Values from experiment

Task: give the experimental result for Ti2AlN (P63/mmc, Z = 2).
Answer: conventional cell volume 106 Å³

Q: What conventional cell volume has been measured for C4H4F2NO2 (C2/m, 52 atoms per cell, 293 K, diffraction)?
A: 487 Å³.